Calculated properties

SrCuSeF (P4/nmm), electrons; HSE06 with spin–orbit coupling; maximum power factor per unit relaxation time (PF/τ) at 300 K: 2.2 ×10¹⁰ W/(m K² s); maximum power factor per unit relaxation time (PF/τ) at 600 K: 5.9 ×10¹⁰ W/(m K² s); maximum power factor per unit relaxation time (PF/τ) at 900 K: 10 ×10¹⁰ W/(m K² s)
BiLa₃NTe (P2₁/m); r2SCAN+rVV10; mean atoms-in-molecules (AIM) charge on La: 1.59 e; mean atoms-in-molecules (AIM) charge on Bi: -1.69 e; mean atoms-in-molecules (AIM) charge on N: -1.68 e; mean atoms-in-molecules (AIM) charge on Te: -1.41 e
Ba3MgTaNbO9 (P3m1), partner: Ag(111), face: (0 1 1); r2SCAN+rVV10; work of adhesion to Ag(111) (r2SCAN+rVV10): 0.82 J/m^2; ratio of work of adhesion to work of cohesion for the interface with Ag(111) (DFT, r2SCAN+rVV10): 0.35
RbHSO4 (P21/c); r²SCAN; rms displacement u_rms of Rb along [100] at T = 298 K: 0.154 Å; u_rms(Rb) along b at 298 K: 0.160 Å; root-mean-square displacement of rubidium along the c axis at 298 K: 0.155 Å; rms displacement u_rms of H along [100] at T = 298 K: 0.189 Å; u_rms(H) along b at 298 K: 0.195 Å; root-mean-square displacement of hydrogen along the c axis at 298 K: 0.193 Å
CsHSi₂O₅(011) surface (Pnma), terminated by a half-occupied layer of H over O; r²SCAN; perpendicular relaxation of the outermost hydrogen atoms away from the slab's central plane: 0.22 Å
InKCl₃ (R-3); GGA-PBEsol; bulk elastic modulus: 19 GPa
PaSc₂Tl₂Se₆ (C2/m); r2SCAN+rVV10 shifted to the HSE06 gap; long-wavelength index of refraction: 2.55; high-frequency dielectric constant ε∞: 6.48; optical constant n at 589 nm: 2.67; Δn(λ → ∞): 0.040; optical anisotropy Δn (589 nm): 0.149; direct absorption edge (α = 1 μm⁻¹): 1.96 eV
AgPt₃Ni₂ (P4/mmm); r²SCAN; mean atoms-in-molecules (AIM) charge on Ni: 0.48 e; mean atoms-in-molecules (AIM) charge on Pt: -0.39 e; mean atoms-in-molecules (AIM) charge on Ag: 0.22 e
ZnCuV (Cmme); r²SCAN (remark: metallic, and in good metals electrons carry most of the heat); bulk-to-shear modulus ratio: 3.33; longitudinal speed of sound: 5.09 km/s; transverse speed of sound: 2.36 km/s; Debye velocity: 2.66 km/s; Debye temperature (ΘD): 338 K; κL,min: 1.0 W/(m·K)
Si-Ta-O glass (cation ratio Si:Ta = 95:5); a learned potential; density: 2.433 g/cm³; number density (ρN): 65.018 atoms/nm³; average cation coordination number: 4.048
Pb₅Tl₅Na (Cm); Ziman's formula (on r2SCAN's electron-phonon coupling, with PBEsol's spin-orbit correction); relative increase in electron-phonon resistivity with temperature at 300 K in r²SCAN (spin-orbit correction included, if any): 0.335 % per K
DyMoO4Br (P-1); r²SCAN (remark: without LO-TO splitting); highest-frequency Γ mode without LO–TO splitting: 963 1/cm
Cu₅O₁₂P₂ (P-1); r²SCAN; cell volume per atom: 10.8 Å3/atom [lab value: Cu5O12P2 (P21/c): volume 11.51 Å³/atom (diffraction)]
C3H7NS (P212121); r2SCAN with spin–orbit coupling; Eg (r2SCAN+SOC): 2.90 eV
LiAlSi4O10 (P2/c); r²SCAN; electron density-of-states effective mass: 0.54 mₑ; effective density of states for electrons at T = 300 K: 9.9e+18 per cm³; E_CB2 − E_CB1: 1.20 eV; hole effective mass mh*: 6.1 mₑ; mh* (DOS): 8.8 mₑ; Nv at 300 K: 6.5e+20 per cm³
Ga₃AuCa₂ (Cm); r²SCAN; ΔEf: -0.68 eV per atom